{"compound": "rhenium(0001)/RbLaO2(0001) contact", "method": "r2SCAN+rVV10 with HSE06 band edges", "remark": "this method failed a lab check: a barrier's change between two metals on one substrate", "n-SBH [eV]": 4.05, "p-SBH [eV]": 0.700}
{"compound": "tetragonal Hf2CaSrN4", "space_group": "P4mm, No. 99", "method": "HSE", "remark": "without LO-TO splitting", "highest Γ-point phonon frequency [cm^-1]": 762}
{"compound": "tetragonal MoZrO4", "space_group": "I41/amd, No. 141", "method": "r2SCAN+U", "magnetic moment per atom [Bohr magnetons per atom]": 0.3}
{"compound": "3R beta-CuSCN", "space_group": "R3m", "method": "r²SCAN", "sulfur 3p occupation number per atom": 4.4, "S 3p-band center vs. VBM (occupied states) [eV]": -5.26}
{"compound": "tetragonal RhMnBaP2", "space_group": "I-4m2, No. 119", "system": "Co incorporated on the Mn sublattice, 1-in-5 replacement", "method": "GGA-PBEsol", "near-Fermi-level density of states (DOS, window half-width ≈ 0.4 eV) [states/eV per atom]": 0.509}
{"compound": "orthorhombic BiLa3O7", "space_group": "Cmcm, No. 63", "system": "T/K = 300", "method": "r²SCAN", "3rd-order/2nd-order force ratio in percent for thermal displacements with classical statistics": 15, "percentage of the inverse lifetime of heat-carrying phonons due to four-phonon collisions": 15, "Wigner coherence term as a percentage of total κL": 14}
{"compound": "tetragonal lutetium disilicate (Lu2Si2O7)", "space_group": "P43212, No. 96", "method": "r²SCAN", "shear modulus G [GPa]": 82.0, "modulus of elasticity in tension [GPa]": 212, "Poisson's coefficient ν": 0.29, "ρ [g cm⁻³]": 6.70, "bulk modulus −V(∂P/∂V) [GPa]": 171, "Ranganathan–Ostoja-Starzewski anisotropy index": 0.53, "experimental value": "Lu2Si2O7 (C2/m): Young's modulus = 178 GPa; Lu2Si2O7 (thortveitite type, monoclinic, C2/m): density = 6.23 g/cm³"}
{"compound": "trigonal Bi2Zn2Sr", "space_group": "P-3m1, No. 164", "method": "r2SCAN+rVV10", "calculated band gap with SOC [eV]": 0.00}
{"compound": "tetragonal InScN2", "space_group": "P4/nmm, No. 129", "method": "LMBJ", "calculated bandgap [eV]": 1.5}
{"compound": "rhombohedral zirconium(IV) telluride (ZrTe2)", "space_group": "R-3m, No. 166", "system": "uniaxial strain ∥ [11-20]: +2.4%, transverse dimensions constant", "method": "HSE06+D3(BJ)", "lowest ω_opt(Γ) (< 0 if imaginary) [cm^-1]": 104.5}
{"compound": "tetragonal Bi4Ni4Hf3", "space_group": "I-42m, No. 121", "method": "r²SCAN", "K0 [GPa]": 108}
{"compound": "tetragonal Ac2SeSBr2", "space_group": "P-4m2, No. 115", "system": "(001) in-plane biaxial strain of +1.5%", "method": "GGA-PBEsol", "lowest ω_opt(Γ) (< 0 if imaginary) [cm^-1]": 52.77, "direction-averaged optical dielectric constant": 5.162, "direction-averaged n(0)": 2.272, "birefringence (ne − no)": -0.124}